crystal & space group & system & theory & remark & result & observed \\
\hline
CaZn4 & I4/mmm & - & r2SCAN meta-GGA & - & ħω_p,a 7.5 eV; ωp (E ∥ c) 7.0 eV & - \\
Zr0.5Hf0.5SiO4 & I41/amd & substitutionally disordered alloy & r2SCAN meta-GGA & - & volume 10.9 A^3/atom & - \\
Pd2ZnAl2 & P-3m1 & - & r2SCAN meta-GGA & - & rigidity modulus 52.9 GPa; elastic modulus 140 GPa; Poisson's ratio 0.33; mass per unit volume 6.95 g/cc; bulk modulus under hydrostatic loading 135 GPa; universal elastic anisotropy (AU) 0.47 & - \\
LiSr4B3N6 & Im-3m & - & optB88-vdW & - & volume 14.9 A^3/atom & volume 14.80 Å³/atom (diffraction) \\
La3Y13O24 & C2 & - & r2SCAN meta-GGA & - & n-type DOS effective mass 0.64 m₀; CB effective density of states at 300 K 1.3e+19 cm⁻³; energy separation between the two lowest conduction bands 0.55 eV; hole mass 4.4 m₀; mdh* 5.8 m₀; effective density of states at the valence band edge at 300 K 3.5e+20 cm⁻³ & - \\
langasite Ba3Co3(TeO6)(PO4)2 & - & - & r2SCAN+U and HSE06 & signs depend on the cell's orientation & piezoelectric charge constant (d11) -8.9 pC/N; piezoelectric charge constant (d14) 4.7 pC/N & - \\
C6H6LaNO8S & P-1 & - & r2SCAN+rVV10 & - & slope of Eg versus pressure 5.9 meV/GPa; calculated hydrostatic deformation potential of the gap (dE_g/dlnV) -0.22 eV; calculated volume deformation potential of the minimum direct band gap -0.38 eV; bulk modulus under hydrostatic loading 36.5 GPa & - \\
Zr6MoZn & I4/mmm & - & r2SCAN meta-GGA & - & mean Zr Bader volume 20.3 Å3; mean Mo Bader volume 25.0 Å3; mean Zn Bader volume 19.7 Å3 & - \\